{"formula": "Ca3GeO", "sg": "Imma", "case": "uniaxial strain ε = +2.25% along [010]", "experiment": "unstrained Ca3GeO (Pm-3m): volume = 21.14 Å³/atom (diffraction)", "xc": "MACE-MPA-0 (machine-learned potential)", "volume [Å³/atom]": 22.0}
{"formula": "Fe2P-type dinickel phosphide", "experiment": "volume = 11.17 Å³/atom (diffraction)", "xc": "GGA-PBE", "volume [Å³/atom]": 11.2}
{"formula": "CaAuSn", "sg": "Pnma", "experiment": "volume = 23.54 Å³/atom (diffraction)", "xc": "r²SCAN", "volume [Å³/atom]": 24.0}
{"formula": "manganese phosphorus triselenide (MnPSe3)", "sg": "R-3", "xc": "revTPSS", "remark": "it relaxed far from the starting structure", "volume [Å³/atom]": 29.7}
{"formula": "Sc4PdAg3", "sg": "P4/mmm", "xc": "HSE", "volume [Å³/atom]": 19.7}
{"formula": "CaSc5In3", "sg": "P63/mcm", "xc": "r²SCAN", "volume [Å³/atom]": 24.1}
{"formula": "TiNi2Cu2", "sg": "Immm", "xc": "r²SCAN", "volume [Å³/atom]": 11.9}
{"formula": "La2NiCuSi4", "sg": "Amm2", "xc": "r²SCAN", "volume [Å³/atom]": 18.3}
{"formula": "indium fluoride (InF3)", "sg": "R-3c", "experiment": "volume = 15.19 Å³/atom (diffraction)", "xc": "r²SCAN", "volume [Å³/atom]": 14.8}
{"formula": "Ga5N2PAs2", "sg": "R3m", "xc": "r²SCAN", "volume [Å³/atom]": 17.4}
{"formula": "α-quartz silica", "sg": "P3221", "experiment": "volume = 12.56 Å³/atom (diffraction)", "xc": "rigid-ion Morse (force field)", "volume [Å³/atom]": 12.7}
{"formula": "InGa4AlN6", "sg": "P3", "xc": "DFT-LDA", "volume [Å³/atom]": 11.8}
{"formula": "KAgC2N2", "sg": "R-3m", "case": "-1% uniaxial strain along [1-100]", "experiment": "unstrained KAgC2N2 (P-31c): volume = 23.02 Å³/atom (diffraction)", "xc": "GGA-PBEsol", "volume [Å³/atom]": 23.3}
{"formula": "CuInTiS3", "sg": "Cmcm", "xc": "r²SCAN", "volume [Å³/atom]": 19.2}
{"formula": "TiNbMoIr", "sg": "F-43m", "xc": "AM05", "volume [Å³/atom]": 15.4}
{"formula": "Ni3Se8", "sg": "R-3", "xc": "r²SCAN", "volume [Å³/atom]": 19.4}
{"formula": "chalcopyrite zinc tin arsenide", "case": "(001)-plane biaxial strain: +1.5%", "experiment": "unstrained ZnSnAs2 (I-42d): volume = 25.04 Å³/atom (diffraction)", "xc": "N12", "volume [Å³/atom]": 25.4}
{"formula": "Pd2GaPb3", "sg": "Fmm2", "xc": "PET-OMAD-S (machine-learned potential)", "volume [Å³/atom]": 21.4}
{"formula": "MnAl3", "sg": "Pm-3m", "xc": "r²SCAN", "volume [Å³/atom]": 14.8}
{"formula": "Ta5Nb3Mn4In4", "sg": "I4mm", "xc": "GGA-PBEsol", "volume [Å³/atom]": 16.6}
{"formula": "ScZrFe4", "sg": "F-43m", "xc": "r²SCAN", "volume [Å³/atom]": 14.7}
{"formula": "YRhAl4Ge2", "sg": "R-3m", "xc": "r²SCAN", "volume [Å³/atom]": 19.1}
{"formula": "W2SO5", "sg": "P4mm", "xc": "GGA-PBEsol", "volume [Å³/atom]": 17.8}
{"formula": "Sr4BiPt4O11", "sg": "P-1", "xc": "r²SCAN", "volume [Å³/atom]": 14.4}